Calculated properties

PET-MAD-S 1.6 (machine-learned potential) run on BaLi₄Sb₂ (R3̄m, No. 166) finished: second-order elastic constant C44 = 16.91 GPa, Voigt-Reuss-Hill Poisson ratio ν_VRH = 0.187, longitudinal sound velocity v_l (polycrystalline) = 3.896 km s⁻¹, shear sound speed (polycrystalline) = 2.417 km s⁻¹, Θ_D (elastic) = 272.2 K
r2SCAN meta-GGA run on PrZn3 (Pnma) finished: Pr 5d contribution to N(E_F) in states per eV per Pr atom = 1.30, Zn 3d contribution to N(E_F) in states per eV per Zn atom = 0.011
r2SCAN meta-GGA run on KInO (C2/m), O 1s core level, reference: IrO2, in space group 136 finished: binding energy relative to the valence band maximum = 529.32 eV, core-level binding energy shift = -0.68 eV, ΔBE (initial-state contribution) = -1.45 eV, core-hole screening contribution to the binding energy shift = 0.77 eV
r2SCAN meta-GGA run on YRaKB₆O₁₂ (R3, No. 146) finished: B–O nearest-neighbor distance = 1.32 Å, Y–O nearest-neighbor distance = 2.26 Å, Ra–O nearest-neighbor distance = 2.88 Å, K–O nearest-neighbor distance = 2.97 Å
r2SCAN meta-GGA run on SnPd₃Mg₂ (Cmmm, No. 65) finished: unscreened Drude plasma energy = 6.61 eV, smallest eigenvalue of the unscreened plasma frequency tensor = 6.29 eV, energy of the lowest plasmon mode = 11.73 eV, plasmonic figure of merit −ε′/ε″ at 633 nm = 1.0, absorptance averaged over the solar spectrum in the opaque limit = 29 %, luminous transmittance of a 10 nm thick film = 48 %
r2SCAN meta-GGA run on VCdNaO₄ (Cmcm, No. 63) finished: dE_g/dP = 18.5 meV/GPa, theoretical dE_g/d ln V = -1.06 eV, theoretical derivative of the smallest direct gap with respect to ln V = -1.45 eV, modulus of hydrostatic compression = 57.1 GPa
r2SCAN meta-GGA run on Ga₄Au₄La (P4₂/nmc, No. 137) finished: imaginary part of the interband dielectric function at 0.5 eV = 83, imaginary part of the interband dielectric function at 0.75 eV = 51, imaginary part of the interband dielectric function at 1 eV = 43, imaginary part of the interband dielectric function at 1.25 eV = 43, imaginary part of the interband dielectric function at 1.5 eV = 32, imaginary part of the interband dielectric function at 2 eV = 24
r²SCAN+rVV10 run on monoclinic bismuth scandate (010)/cubic strontium fluoride (110) interface finished: interface separation energy = 1.04 J/m², minimum atom–atom distance between film and substrate = 2.10 Å
DFT-LDA run on SnMgN₂ (I4̄2d, No. 122), +2% uniaxial strain along [100], other dimensions held finished: theoretical electronic band gap = 0.97 eV; vs measured: unstrained SnMgN2 (alloy, Fm-3m): band gap = 2.3 eV
r2SCAN meta-GGA run on ordered Mg₇Ga₀.₅Al₀.₅ (Amm2, No. 38) finished: second-order elastic constant C44 = 17.4 GPa, second-order elastic constant C55 = 18.5 GPa, second-order elastic constant C66 = 19.8 GPa
r²SCAN+rVV10 run on cubic lead titanate (100)/trigonal zirconium diselenide (0001) interface finished: interface separation energy = 0.37 J/m², minimum atom–atom distance between film and substrate = 3.02 Å, dipole potential step across the interface = 0.09 eV
r²SCAN+rVV10 run on ordered Mg₀.₂₅Hg₀.₅Zn₀.₂₅Se (110) surface (I4̄, No. 82) finished: surface energy σ = 0.44 J/m²
r2SCAN meta-GGA run on Ir₂LaGe₂ (P4/nmm, No. 129) finished: imaginary part of the interband dielectric function at 0.5 eV = 35, imaginary part of the interband dielectric function at 0.75 eV = 26, imaginary part of the interband dielectric function at 1 eV = 42, imaginary part of the interband dielectric function at 1.25 eV = 31, imaginary part of the interband dielectric function at 1.5 eV = 26, imaginary part of the interband dielectric function at 2 eV = 17
r2SCAN meta-GGA run on Pt₄RhNi₃ (I4/mmm, No. 139) finished: average net Bader charge per Ni atom = 0.45 e, average net Bader charge per Rh atom = 0.12 e, average net Bader charge per Pt atom = -0.37 e
r²SCAN+rVV10 with HSE06 band edges run on cubic barium oxide (100) grown on hexagonal tungsten diselenide (0001) finished: ΔE_v (BaO relative to WSe₂) = 0.218 eV, ΔE_c (BaO relative to WSe₂) = 2.03 eV
DFT (PBEsol) run on PbCuLa (P6₃mc, No. 186) finished: ρ_calc = 9.288 g/cm^3, average nearest-neighbor distance = 2.872 Å, length of lattice vector a = 4.678 Å, c-axis length = 7.729 Å, mean La-site bond distance (CN = 14) = 3.409 Å
PET-OMat-S (machine-learned potential) run on ordered SnS₁.₅Se₀.₅ (Pmn2₁, No. 31) (remark: doubtful: it includes the strain energy of another functional's geometry) finished: ΔE_f = -0.36 eV/atom
r²SCAN shifted to the HSE06 gap run on PrSbO₄ (P2₁/c, No. 14) finished: refractive index extrapolated to infinite wavelength = 1.97, high-frequency dielectric constant = 3.88, 589 nm refractive index = 2.01, birefringence Δn at long wavelengths = 0.047, Δn(589 nm) = 0.048, ν_d = 36
r2SCAN meta-GGA run on Al₂FeSe₄ (I4̄, No. 82) finished: K/G = 2.20, speed of longitudinal sound waves = 4.02 km s⁻¹, shear wave velocity = 2.14 km s⁻¹, average speed of sound = 2.39 km s⁻¹, Debye characteristic temperature = 245 K, minimum phonon thermal conductivity = 0.55 W/(m·K)
r2SCAN meta-GGA run on La₂SrSe₂F₄ (I4/mmm, No. 139) finished: minimum optical phonon frequency ω_min at the Γ point (imaginary modes negative) = 67.29 1/cm, relative permittivity ε_r (electronic contribution, averaged over directions) = 4.605, zero-frequency electronic refractive index (directional average) = 2.146
r2SCAN meta-GGA run on ZnSc₄C₂S (P6̄m2, No. 187) finished: Sc 3d orbital occupancy per atom = 1.8, occupied Sc 3d band center relative to the Fermi level = -2.61 eV, Zn 3d orbital occupancy per atom = 10, occupied Zn 3d band center relative to the Fermi level = -7.18 eV, C 2p orbital occupancy per atom = 3.5, occupied C 2p band center relative to the Fermi level = -2.12 eV
r2SCAN meta-GGA run on Rh₂NiPa (P4/mmm, No. 123) finished: reflectivity at 450 nm = 49 %, reflectivity at 550 nm = 47 %, reflectivity at 633 nm = 47 %, reflectivity at 650 nm = 47 %
r²SCAN+rVV10 shifted to the HSE06 gap run on SbH₂Cl₆ (C2/c, No. 15) finished: theoretical optical absorption onset relative to E_g = 0.03 eV, photon energy hν at the 10 per micron onset of direct absorption = 1.14 eV, absorption coefficient at 589 nm from direct transitions = 0.00 per μm, ideal PCE at 0.5 μm absorber thickness (direct transitions only) = 15.0 %
PBEsol+DMFT run on zinc-blende MnN (F-43m) finished: largest lasting magnetic moment of any d shell in the paramagnetic regime = 1.154 μ_B, largest instantaneous d-shell moment m_inst = 2.248 μ_B, quasiparticle mass enhancement factor m*/m_b = 2.539
r2SCAN meta-GGA run on Ga₃Rh₂Mg (Cmmm, No. 65) finished: ε′(633 nm) = -4.8, ε″(633 nm) = 7.0
r2SCAN meta-GGA run on AgPS (010) surface (Pnma, No. 62), top layer AgPS, then AgPS finished: outward relaxation of surface Ag atoms relative to the slab center = -0.52 Å, outward relaxation of surface P atoms relative to the slab center = -0.12 Å, outward relaxation of surface S atoms relative to the slab center = 0.21 Å
r2SCAN meta-GGA run on Ni₈MgLa₃ (R3m, No. 160) finished: superconducting critical temperature T_c at μ* = 0.10 = 0.00 K, superconducting critical temperature T_c at μ* = 0.16 = 0.00 K
r²SCAN with HSE06 band edges run on Cu₂AgPS₄ (I4̄2m, No. 121), point defect Cuᵢ, in the growth that favours it most (remark: further charges may be stable) finished: defect formation energy with E_F halfway between the VBM and CBM = 1.71 eV
r²SCAN0 run on Ga₃Pr₃Ge₂O₁₀S₃ (P6̄2c, No. 190), on the r2SCAN structure (remark: 4f levels left out) finished: theoretical electronic band gap = 5.62 eV
r2SCAN meta-GGA run on Mo₂ZrB₄ (Immm, No. 71) finished: magnitude of the Mo quadrupole coupling constant = 2.68 MHz, max. NQR freq. (Mo) = 0.728 MHz
r2SCAN meta-GGA run on NiZrBC (P4/nmm, No. 129) finished: ε′(633 nm) = -1.8, ε″(633 nm) = 16
r2SCAN meta-GGA run on In₂PdIrMg₄ (P6̄m2, No. 187) finished: (ρλ)_max (worst transport axis) = 17.6 ×10⁻¹⁶ Ω m²